crystal; symmetry; case; functional; remark; result; lab value
monoclinic PbGeCl₂F₂; Cm; -; r2SCAN; -; net magnetization 0.00 μ_B/atom; -
CsAu5Te3; P21/m; -; r2SCAN+rVV10; -; "mass density 8.89 g/cm^3; decomposition energy (negative if stable) 88 meV per atom; E_coh per atom 3.25 eV/atom"; -
cubic PbAgLi₂; F4̄3m; -; r2SCAN; -; "D(E) averaged from about 0.2 eV below to about 0.2 eV above E_F 0.262 states/eV per atom; mean carrier speed at the Fermi energy 10.41 10⁵ m/s"; -
CrPbTe₃; -; nanosheet; PBEsol; -; vacuum work function 4.85 eV; -
orthorhombic BeZnO₂; Pmc2₁; -; PBE; -; average volume per atom 9.4 Å3/atom; -
tetragonal ruthenium disulfide (RuS₂); P4₂/mnm; -; r2SCAN; -; average volume per atom 17.3 Å3/atom; RuS2 (Pa-3): volume 14.72 Å³/atom (diffraction)
tetragonal Ag₃Ti; I4/mmm; -; LAK; -; "D(E) averaged from about 0.2 eV below to about 0.2 eV above E_F 0.499 states/eV per atom; mean carrier speed at the Fermi energy 3.922 10⁵ m/s; spin polarisation of the electronic states near the Fermi level 12.02 %; highest spin moment of any atom 0.680 μ_B"; -
1T-zirconium ditelluride; P3̄m1; -; isotropic Eliashberg theory in PBEsol; -; superconducting transition temperature from isotropic Eliashberg theory 0.2 K; -
rhombohedral lead iodide (PbI₂); R3m; -; r2SCAN+rVV10; -; "mass density 6.14 g/cm^3; decomposition energy (negative if stable) 80 meV per atom; E_coh per atom 2.66 eV/atom"; "PbI2 (P-3m1): cohesive energy 139.7 kcal/mol; PbI2 (hexagonal, layered, P-3m1): density 6.2 g/cm³"
trigonal InGaBP₃; P3m1; -; PET-OMat-S (machine-learned potential); -; "elastic stiffness constant C44 41.83 GPa; VRH Poisson's ratio 0.266; Vickers hardness predicted by an empirical model 6.730 GPa; longitudinal wave velocity of the polycrystalline aggregate 5.822 km s⁻¹; transverse wave speed c_T in a polycrystalline solid 3.289 km s⁻¹; Debye temperature derived from elastic moduli 405.6 K"; -
orthorhombic AlInCdO₄; Imma; +4.5% (001) biaxial strain; PBE; -; "hole eff. mass (directional harmonic avg.) 1.508 m0; average in-plane stress (tensile positive) 6.117 GPa"; -
tetragonal Al₂BaTe₄; I422; -; HSEsol; -; net magnetization 0.00 μ_B/atom; -
LiNi2CrO4; I4/mmm; -; a learned potential, at 300 K with vibrations, on a structure that the potential relaxed and DFT didn't; -; volume at 300 K from a machine-learned potential including vibrational effects 8.84 Å3/atom; -
hexagonal ReB2; P63/mmc; -; r2SCAN; -; average volume per atom 9.1 Å3/atom; volume 9.08 Å³/atom (diffraction)
tetragonal CuRb₂SbBr₆; I4/m; -; HSEsol; -; net magnetization 0.00 μ_B/atom; -
InSe; -; sheet, -1.2% uniaxial strain in its plane, at right angles to a shortest lattice vector; PBE; -; "energy relative to the unstrained structure 0.978 meV per atom; uniaxial stress (tension positive) -0.573 N/m"; -
C; R-3m; -4.5% biaxial strain in the (0001) plane, other dimensions held; rev-vdW-DF2; -; "energy relative to the unstrained structure 157.3 meV per atom; average in-plane stress (tensile positive) -68.69 GPa"; -
cubic scandium nitride; -; +2.25% (001) biaxial strain; SevenNet-l3i5 (machine-learned potential); -; lowest ω_opt(Γ) (< 0 if imaginary) 267.8 cm-1; -
cubic palladium silicide (Pd₂Si); Fm3̄m; -; PBEsol; -; "mass density 8.846 g/cm^3; average nearest-neighbour interatomic distance 2.449 Å; cell length a 5.656 Å; average of the 10 shortest interatomic distances from the Pd site 2.676 Å"; Pd2Si (P-62m): density 9.59 g/cm³
orthorhombic In₄PtEu; Cmcm; -; r2SCAN; -; average volume per atom 23.9 Å3/atom; -
ZrCd3; Pm-3m; -; r2SCAN; -; "mass density 8.42 g/cm^3; decomposition energy (negative if stable) -19 meV per atom; E_coh per atom 2.36 eV/atom; total DOS at the Fermi energy 0.73 per eV per atom"; -
zinc-blende CdSe; F-43m; -; revPBE; -; calculated bandgap 0.74 eV; band gap 1.7 eV (zincblende, 300 K)
rhombohedral YKTe₂; R3̄m; same cell size and shape as KLaTe₂; LDA; -; calculated direct band gap 2.079 eV; -
cubic Ga₃Rh₄Mn; Im3̄m; -; PBE; -; net magnetization 0.00 μ_B/atom; -
Ba2Pt; R-3m; -; anisotropic Eliashberg theory in PBEsol; -; superconducting transition temperature from anisotropic Eliashberg theory 0.0 K; -
orthorhombic W₂Mo; Immm; -; BLYP; -; "D(E) averaged from about 0.2 eV below to about 0.2 eV above E_F 0.801 states/eV per atom; mean carrier speed at the Fermi energy 6.585 10⁵ m/s"; -
orthorhombic InRbClF₃; Cmcm; -; r2SCAN with independent particles and HSE06's gap, at long wavelengths; -; "Δn(ω→0) in the IPA 0.091; zero-frequency IPA refractive index n(0) 1.52"; -
trigonal NbTaC; P3m1; -; PBE; doubtful: it includes the strain energy of another functional's geometry; enthalpy of formation -0.61 eV/atom; -
KTl2InCl4; Fmm2; -; r2SCAN+rVV10; -; "mass density 5.38 g/cm^3; E_coh per atom 3.10 eV/atom"; -
zircon (ZrSiO₄); -; -; LDA; -; average volume per atom 10.7 Å3/atom; volume 10.91 Å³/atom (diffraction)
tetragonal NiLaO₂; P4/mmm; double counting: following, kelvin: 600; PBEsol+DMFT at 600 K; -; magnetic-ion character at the poorer band edge in DMFT, set to 0 if gapless or if a wide band determines the gap 0.0 %; -
rhombohedral BiCsS₂; R3̄m; -; HSE06; -; calculated minimum direct band gap 2.36 eV; BiCsS2 (β, CsSbS2 type, P21/c): band gap 1.43 eV